Computed values

| formula | space group | system | functional | remark | result | measured |
|---|---|---|---|---|---|---|
| Y2CuO2Cl3 | P21/m | no spin | r2SCAN+rVV10 | - | formation energy from the elements -2.7 eV per atom | - |
| Lu | P6₃/mmc | (0001) plane strained biaxially by +3% | r²SCAN | - | lowest Γ-point phonon frequency excluding acoustic modes (imaginary reported as negative) 70.59 1/cm; phonon-limited in-plane resistivity ρab at 300 K 64.30 μΩ·cm; phonon resistivity ρph parallel to c at T = 300 K 29.05 μΩ·cm; e-ph coupling constant 0.558; 300 K electron mean free path 2.631 nm | unstrained Lu (P63/mmc): resistivity 76.6 μΩ cm (in the basal plane, 295 K, handbook value), resistivity 34.7 μΩ cm (single crystal, along c, 298 K), electron–phonon coupling constant 0.31 |
| AuGa2 | Fm-3m | - | MACE-MPA-0 (machine-learned potential) | - | GH 13.73 GPa; E_Hill 38.56 GPa; single-crystal elastic constant C11 78.58 GPa; single-crystal elastic constant C12 61.40 GPa; single-crystal elastic constant C44 18.80 GPa; isotropic Poisson ratio (VRH) 0.404 | - |
| LiRhSi | Pnma | no spin | r²SCAN | - | crystal density 5.69 g/cc; energy of cohesion 4.56 eV per atom; density of states at the Fermi energy 0.35 per eV per atom | - |
| Ag₂Ta₃TeS₆ | Amm2 | - | r2SCAN, from the optical spectrum | - | plasma frequency of the Drude term 2.17 eV | - |
| cesium magnesium fluoride (CsMgF₃) | Pm3̄m | - | HSE | - | computed Eg (direct) 9.09 eV | - |
| TaGaN2 | P3m1 | - | MACE-MPA-0 (machine-learned potential) | without LO-TO splitting | highest phonon wavenumber at q = 0 (without LO–TO splitting) 601 1/cm | - |
| Ti2Re | I4/mmm | - | r²SCAN | - | largest atom-resolved magnetic moment 0.49 Bohr magnetons; Js 0.31 T; abs((N_↑ − N_↓)/(N_↑ + N_↓)) at EF 30 % | - |